Computed values

At the r2SCAN+rVV10 level, ordered AlSb0.5As0.5 [I-42d, no. 122] shows a ΔEf of -0.40 eV/atom.
At the DFT (r2SCAN) level, Al4Co5V [P4/mmm, no. 123] shows a ΔEf of -0.46 eV/atom.
According to r2SCAN+rVV10, K3BeCl5 [I4/mcm] has a ΔEf of -2.15 eV/atom.
According to DFT (r2SCAN), Ni2FeBa2N2 [Cmce, no. 64] has a ΔEf of -0.47 eV/atom.
According to DFT (r2SCAN), Zr3Pt3ZnIn2 [Amm2] has a ΔEf of -0.92 eV/atom.
According to revPBE+D3, spinel-type potassium tetracyanomercurate has a ΔEf of 0.05 eV/atom. Measurements on it find a formation enthalpy of -32.2 kJ/mol.
According to DFT (r2SCAN), Zn2SrRb3F9 [P-3m1, no. 164] has a ΔEf of -3.09 eV/atom.
At the r2SCAN+rVV10 level, Au2BaGeSe4 [I222, no. 23] shows a ΔEf of -0.77 eV/atom.
At the hybrid DFT (HSE06) level, ordered Zr0.5Ti0.5NiSi [P-4m2, no. 115] shows a ΔEf of -0.85 eV/atom.
At the BEEF-vdW level, Sc5Si3 [P63/mcm] shows a ΔEf of -0.75 eV/atom. As measured, it has a formation enthalpy of -719.1 kJ/mol (solute-solvent drop calorimetry at 1473 K).
At the SCAN level, Cr2Ca3Si3O12 garnet shows a ΔEf of -3.14 eV/atom. Measurements on it find a formation enthalpy of -6034.6 kJ/mol (uvarovite, 298 K).
According to DFT-PBEsol, IrCoCu2Al6 [P3m1] has a ΔEf of -0.49 eV/atom.
At the DFT (r2SCAN) level, Sr2RhPd4Sn3 [P-4m2] shows a ΔEf of -0.60 eV/atom.
At the DFT (r2SCAN) level, IrNiY3 [C2/m, no. 12] shows a ΔEf of -0.58 eV/atom.
At the r2SCAN+rVV10 level, In2Ba4O7 [Cmcm, no. 63] shows a ΔEf of -2.44 eV/atom.
According to r2SCAN+rVV10, VAg3Te4 [Pmn21, no. 31] has a ΔEf of -0.09 eV/atom.